DFT results

When FeV(PO4)2 in P1 is calculated with HSE06, the theoretical smallest direct band-gap energy Eg,dir is 2.14 eV.

When Li3CeBi2 in P-3m1 is calculated with r²SCAN, the formation energy relative to the convex hull is 0.0 meV atom⁻¹, the atomisation energy per atom is 3.06 eV/atom, the calculated density is 6.62 g/cm3 and the formation energy with SOC is -0.826 eV/atom.

We ran r²SCAN on Ta5Mo3 in C2/m and found that its free-carrier plasma frequency is 5.71 eV, its rms Fermi velocity ⟨v_F²⟩^(1/2) is 5.30 ×10⁵ m/s, its λ × ρ0 is 8.68 ×10⁻¹⁶ Ω m², its smallest principal plasma frequency is 4.77 eV, its maximum plasma frequency is 6.83 eV and its ρλ product along the best axis is 6.14 ×10⁻¹⁶ Ω m².

When C11H8F7N2O3PS in Pc is calculated with r²SCAN+rVV10, the average QTAIM atomic volume of F is 14.8 Å³.

We ran r²SCAN on BaIr2As2 in C2/c and found that its Ba 5d partial density of states at the Fermi level per eV per Ba atom is 0.22, its Ir 5d partial density of states at the Fermi level per eV per Ir atom is 0.37, its As 4s partial density of states at the Fermi level per eV per As atom is 0.033 and its As 4p partial density of states at the Fermi level per eV per As atom is 0.17.

We ran HSE06+SOC on conduction electrons in ordered Ga1.75Al0.25O3 in P-1 and found that its largest ratio of power factor to scattering time at 300 K is 2.2 ×10¹⁰ W/(m K² s), its largest ratio of power factor to scattering time at 600 K is 6.2 ×10¹⁰ W/(m K² s) and its largest ratio of power factor to scattering time at 900 K is 11 ×10¹⁰ W/(m K² s).

When conduction electrons in Sr2HfZrO6 in Fm-3m is calculated with HSE06+SOC, the maximum S²σ/τ at 300 K for abs(S) ≥ 100 μV/K is 9.1 ×10¹⁰ W/(m K² s) and the maximum S²σ/τ at 600 K for abs(S) ≥ 100 μV/K is 33 ×10¹⁰ W/(m K² s).

When lithium cuprate in Immm is calculated with r²SCAN, the total magnetic moment per atom is 0.00 μ_B/atom. In experiments on it, the saturation moment per atom is 0.198 μB (single crystal, in a saturating field, 1.45 K, pulsed-field magnetization to 60 T).

We ran LDA on MgCuP in P4/nmm and found that its total energy with respect to the F-43m structure is -71.58 meV atom⁻¹.

When La3Rh2Ga2 in Pbcm is calculated with r²SCAN, the Vzz at the Rh nucleus is 15.5 ×10²¹ V/m² and the rhodium electric field gradient (EFG) asymmetry parameter is 0.27.

When barium hexafluorozirconate in Cmme is calculated with r²SCAN (remark: has imaginary modes), the ε(0) is 10.5.

When Ca2TaPt4Ge3 in P-4m2 is calculated with r²SCAN, the density of states at the Fermi level with spin-orbit coupling is 0.62 per eV per atom.

We ran PBEsol on Na2LiTlI4 in Cmmm (-1% biaxial strain in the (010) plane) and found that its theoretical lowest direct bandgap is 3.134 eV.

When Fr2LuAgBr6 in Fm-3m (+1.5% uniaxial strain along [110], other dimensions held) is calculated with TASK, the theoretical energy band gap is 4.62 eV.

When CaAl2Si2O8 in P-3c1 is calculated with r²SCAN, the formation energy relative to the convex hull is 1 meV atom⁻¹, the atomisation energy per atom is 6.43 eV/atom and the calculated density is 2.77 g/cm3. Measurements on CaAl2Si2O8 (anorthite, P-1) find a density of 2.73 g/cm³ (average specific gravity of natural mineral).

We ran HSE06 on In on Cd's site in wurtzite CdS in P63mc (remark: further charges may be stable) and found that its charge-state transition level (1+/0) referenced to the VBM is 2.20 eV and its charge-state transition level (1+/0) under the CBM is 0.03 eV. Experiment gives CdS (P63mc) a defect level below the conduction band of 33.8 meV, or 0.0338 eV (for In, donor, Cd site) and a defect level below the conduction band of 0.03 eV (for In, donor, Cd site).

We ran r²SCAN on BaMgIn2 in R-3m and found that its interband contribution to ε2 at 0.5 eV is 23, its interband contribution to ε2 at 0.75 eV is 34, its interband contribution to ε2 at 1 eV is 30, its interband contribution to ε2 at 1.25 eV is 33, its interband contribution to ε2 at 1.5 eV is 27 and its interband contribution to ε2 at 2 eV is 14.

We ran HSE06 on Li3CuU2S6 in P-1 and found that its theoretical energy band gap is 2.15 eV.

When LiBa2Ag3Sb4 in P-4m2 is calculated with r²SCAN+rVV10, the Ba 5d partial density of states at the Fermi level per eV per Ba atom is 0.20, the Ag 4d partial density of states at the Fermi level per eV per Ag atom is 0.097, the Sb 5s partial density of states at the Fermi level per eV per Sb atom is 0.029 and the Sb 5p partial density of states at the Fermi level per eV per Sb atom is 0.54.

We ran r²SCAN on CaScZn4 in Pmmm and found that its C44 is 56.6 GPa, its C55 is 35.4 GPa and its C66 is 33.1 GPa.

When K2Sc(CO3)(PO4) in P21/m is calculated with r²SCAN, the theoretical smallest direct band-gap energy Eg,dir is 5.06 eV.

We ran r²SCAN shifted to the HSE06 gap on Yb2ScNbO6 in Fm-3m and found that its direct contribution to the absorption coefficient at 589 nm is 19 per μm and its ideal solar cell efficiency η (thickness L = 0.5 μm, direct absorption) is 24.4 %.

We ran the RPA on formation and cohesion (on r²SCAN's orbitals) on Ga2Ti5N3 in R-3m and found that its E_coh (RPA) is 5.60 eV/atom.

We ran r²SCAN+SOC on holes in BaTaO2N in P4/mmm (remark: The undoped crystal's own electrons and holes change the coefficient by 10 μV/K or more up to 10¹⁹ per cm³ at 900 K, and the second set's often at heavier doping and lower temperature too. Those values hang on the gap, and on giving electrons and holes the same relaxation time. r2SCAN usually makes a gap too narrow. HSE06 gives these bands a gap of 1.43 eV) and found that its Seebeck coefficient α for a doping density of 1e+18/cm³ at 600 K is 570 uV/K, its Seebeck coefficient α for a doping density of 1e+19/cm³ at 600 K is 384 uV/K, its Seebeck coefficient α for a doping density of 1e+20/cm³ at 600 K is 224 uV/K and its Seebeck coefficient α for a doping density of 1e+21/cm³ at 600 K is 134 uV/K.

When Ta3SeIBr6 in P3m1 is calculated with r²SCAN+rVV10, the density of states effective mass for electrons is 6.1 m0, the effective density of states in the conduction band at 300 K is 3.7e+20 cm⁻³, the energy of the next conduction band above the lowest one is 0.93 eV, the hole mass is 6.3 m0, the hole DOS effective mass is 11 m0 and the effective DOS Nv (T = 300 K) is 8.7e+20 cm⁻³.

When Ca2PdCu in P21/m is calculated with r²SCAN, the C44 is 28.8 GPa, the C55 is 21.2 GPa, the C66 is 29.4 GPa, the C15 is -1.2 GPa, the C25 is 1.0 GPa and the C35 is 3.1 GPa.

We ran r²SCAN+rVV10 on Ag2ZnSnS4(103) (I-42m) with a CuGaSe2(103) (I-42d) overlayer and found that its separation work is 1.31 J m-2, its shortest nearest-neighbor distance across the interface is 2.25 Å and its interfacial dipole energy is 0.0482 eV.

We ran PET-OMAD-S+D3(BJ) (machine-learned potential) on an ultrathin sheet of WSTe in Pmma (3 layers) and found that its cleaving energy is 0.96 J m-2.

When GaAl5SbAs5 in P3m1 is calculated with HSE06, the theoretical energy band gap is 0.93 eV.

When the (110) surface of BeH2 in I-42d (8.3 Å film) is calculated with r²SCAN, the theoretical energy band gap is 4.56 eV.

When CaSnSe2 in P4/mmm is calculated with HSE06, the theoretical band gap with SOC is 0.12 eV.

When Mg2Pb2S2TeSe in Pm is calculated with HSE06+BSE, the ground-state direct-exciton binding energy is 0.336 eV, the excitation energy of the lowest-lying bright excitonic state is 1.917 eV and the strong-absorption onset (α = 10 μm⁻¹) is 1.752 eV.